As measured, TlPO4 (Cmcm) has a volume of 12.73 Å³/atom (diffraction). We ran r2SCAN on CrVO4-type thallium(III) phosphate and found that its volume is 13.1 Å³/atom.
As measured, Pt2Si (I4/mmm) has a volume of 15.49 Å³/atom (diffraction). When Pt2Si in I4/mmm is calculated with LDA, the volume is 15.0 Å³/atom.
We ran PET-MAD-S 1.6 (machine-learned potential) on CaCuP in P63/mmc and found that its volume is 18.3 Å³/atom.
When TlScS2 in P63/mmc is calculated with r2SCAN+rVV10, the volume is 23.1 Å³/atom.